Calculated properties

| Compound | Symmetry | Case | experiment | Functional | Remark | Result |
|---|---|---|---|---|---|---|
| Ta2Pt3Zn | P4/mmm | - | - | r2SCAN | - | CIELAB lightness 82; CIELAB red-green coordinate a* -2; yellowness (b*) 6; CIELAB chroma 6 |
| rutile TiO2 | P42/mnm | - | volume = 10.38 Å³/atom (diffraction) | PBEsol | - | V/N 10.4 A^3/atom |
| PdGaSn | Pnma | - | - | r2SCAN | - | CIELAB lightness 83; CIELAB red-green coordinate a* 1; yellowness (b*) 0.00; CIELAB chroma 1 |
| Fe2Co | I4/mmm | P = 16 GPa | - | MACE-MPA-0 (machine-learned potential) | - | lowest zone-centre optic mode frequency (negative when imaginary) 220.3 cm⁻¹ |
| V2O3(SeO4)2 | C2/c | Ti_V center | - | r2SCAN with HSE06 band edges | further charges may be stable | unpaired electron number in the q = +3 state 0.00; unpaired electron number in the q = +2 state 1; unpaired electron number in the q = +1 state 0.00; unpaired electron number in the q = -1 state 0.00 |
| SrSiF | R-3m | - | - | r2SCAN | - | phonon free energy at 50 K 40 meV atom⁻¹; phonon free energy at 100 K 37 meV atom⁻¹; phonon free energy at 200 K 23 meV atom⁻¹; phonon free energy at 298 K -1 meV atom⁻¹; phonon free energy at 600 K -116 meV atom⁻¹; phonon free energy at 1000 K -328 meV atom⁻¹ |
| Zr3Co2Ru | P4/mmm | - | - | r2SCAN | metallic, and in good metals electrons carry most of the heat | Pugh's ratio B/G 2.06; compressional wave velocity 5.55 km/s; transverse speed of sound 3.01 km/s; average sound velocity 3.36 km/s; Debye temperature θ_D 390 K; lower limit of lattice thermal conductivity 0.98 W/(m K) |
| HoCoGa5 | P4/mmm | - | - | r2SCAN | - | worst-axis ρ_0λ 28.1 ×10⁻¹⁶ Ω m² |
| C14H12BrNO | P21 | - | - | r2SCAN+rVV10 | - | absolute value of the nuclear quadrupole coupling constant of nitrogen 3.87 MHz; max. NQR freq. (N) 3.02 MHz; electric field gradient V_zz at Br 77.2 ×10²¹ V/m²; Br-site field-gradient asymmetry parameter 0.10; absolute value of the nuclear quadrupole coupling constant of bromine 576 MHz; max. NQR freq. (Br) 288 MHz |
| Zr2As5 | Cmcm | - | - | r2SCAN+rVV10 | - | mean Zr Bader volume 13.7 Å^3; mean As Bader volume 22.2 Å^3 |
| BaAs2O6 | C2/c | temperature: 300 | - | Boltzmann equation in PET-MAD, on a structure that the potential relaxed and DFT didn't | - | average lattice thermal conductivity at 300 K from the Boltzmann transport equation with a machine-learned potential 1.90 W/(m K); highest principal lattice thermal conductivity at 300 K from the Peierls–Boltzmann equation with a machine-learned force field 2.52 W/(m K); lowest directional lattice thermal conductivity at 300 K from the Boltzmann transport equation with a machine-learning interatomic potential 1.40 W/(m K); lattice thermal conductivity anisotropy ratio κ_max/κ_min at 300 K (BTE, machine-learned potential) 1.80; directionally averaged lattice thermal conductivity κ_L of the isotopically pure crystal at 300 K from the phonon BTE with an ML potential 1.90 W/(m K); average phonon linewidth as a percentage of frequency at 300 K from a BTE calculation with a machine learning potential (MLP) 2.90 % |
| Tl2CeUS4 | P2/m | - | - | r2SCAN+rVV10 | - | magnetization M 0.00 μB/atom |
| Sc2S2Se | Immm | - | - | r2SCAN+SOC | - | CBM effective mass 0.49 m0 |
| a-TaCaFeAu (atomic ratio Ta:Ca:Fe:Au = 64:16:11:9) | - | - | - | r2SCAN | a learned potential made the glass | density 12.061 g/cm3; formation energy per atom (E_form) 0.188 eV/atom |
| Li2PbSnBr6 | R3 | - | - | r2SCAN+rVV10 | - | m_e* (DOS) 7.1 m0; electron effective density of states (Nc) at 300 K 4.8e+20 cm⁻³; energy offset of the second conduction band from the first 0.07 eV; effective mass of holes 5.1 m0; hole density-of-states effective mass 11 m0; effective valence band density of states (300 K) 9.6e+20 cm⁻³ |
| G-lanthanum disilicate | - | gap: HSE06, wavelength: 265, thickness: 500 | La2Si2O7 (phase not stated): refractive index = 1.762 (at 589 nm, greatest principal value) | an independent-particle absorption spectrum (r2SCAN, shifted to HSE06's gap) | - | calculated absorption onset offset E_onset − E_g 0.12 eV; n at 265 nm 1.85; refractive-index anisotropy at 265 nm 0.005 |
| tetragonal barium tungstate | - | biaxially strained by +1% in the (001) plane | unstrained BaWO4 (I41/a): refractive index = 1.84 | PBEsol | - | lowest zone-centre optic mode frequency (negative when imaginary) 61.06 cm⁻¹; direction-averaged optical dielectric constant 3.530; orientationally averaged refractive index in the long-wavelength limit 1.879; extraordinary minus ordinary refractive index 0.002 |
| HoInTe2 | R-3m | - | - | r2SCAN+rVV10 | - | electric field gradient V_zz at In -1.05 ×10²¹ V/m²; In-site field-gradient asymmetry parameter 0.00; absolute value of the nuclear quadrupole coupling constant of indium 19.6 MHz; max. NQR freq. (In) 3.27 MHz; electric field gradient V_zz at Te 4.89 ×10²¹ V/m²; Te-site field-gradient asymmetry parameter 0.00 |
| CaPtP | Pmc2_1 | - | - | HSE06 with spin–orbit coupling | - | intrinsic thermopower at 300 K -21 μV K⁻¹; intrinsic thermopower at 600 K -20 μV K⁻¹; intrinsic thermopower at 900 K -27 μV K⁻¹ |
| PdCo2Sn4 | C2/m | -0.8% biaxial strain in the (100) plane | - | r2SCAN | - | maximum distance from Sn to its first-shell neighbors 3.242 Å; lattice strain perpendicular to the (100) planes 0.738 % |
| Rb4H2O2BrCl | Pm | - | - | PBEsol | - | lowest zone-centre optic mode frequency (negative when imaginary) 36.56 cm⁻¹; direction-averaged optical dielectric constant 2.549; orientationally averaged refractive index in the long-wavelength limit 1.596 |
| YRhZn | Pnma | - | - | r2SCAN | - | surface energy for the energetically favored orientation and termination 1.22 J/m² |
| HfZrCoNi | F-43m | - | - | r2SCAN | - | spontaneous magnetization 0.051 T; P(E_F) 9 % |
| Y5ZrIr6 | Immm | - | - | r2SCAN | - | per-atom electron population of the occupied Y(4d) states 2.1; mean energy of the filled yttrium 4d states measured from the Fermi level -3.03 eV; per-atom electron population of the occupied Zr(4d) states 2.8; mean energy of the filled zirconium 4d states measured from the Fermi level -3.27 eV; per-atom electron population of the occupied Ir(5d) states 8.1; mean energy of the filled iridium 5d states measured from the Fermi level -2.77 eV |
| Ba2GeTe4 | P2_1/m | - | - | DD-PBE0 | - | calculated electronic band gap 1.36 eV |
| Ti6Ga2C | Fm-3m | (111) slab, outermost layer Ti3Ga, subsurface C | - | r2SCAN | - | surface energy γ 1.83 J/m² |
| ScMnP | P-62m | - | - | r2SCAN with spin–orbit coupling | - | scandium orbital moment m_orb for S ∥ c -0.003 μB |
| film of cubic NiSi2(111) on monoclinic LaVO4(001) | - | - | - | r2SCAN+rVV10 | this method failed a lab check: work of separation | interface separation energy 1.09 J/m² |
| YZnGe | P6_3/mmc | - | - | rev-vdW-DF2 | - | V/N 20.0 A^3/atom |
| gallium monoxide (GaO) | Immm | - | - | PBEsol | - | lowest zone-centre optic mode frequency (negative when imaginary) 151.0 cm⁻¹; average lattice thermal conductivity at 300 K 15.39 W/(m K); directionally averaged lattice thermal conductivity at 300 K without isotope scattering 15.49 W/(m K) |
| C10H12ClN3O3S | Cc | - | - | r2SCAN+rVV10 | - | absolute value of the nuclear quadrupole coupling constant of chlorine 5.00 MHz; max. NQR freq. (Cl) 2.64 MHz |
| Cu2GaSe3 | Imm2 | - | - | r2SCAN | - | shortest Cu–Se distance 2.37 Å; shortest Ga–Se distance 2.41 Å |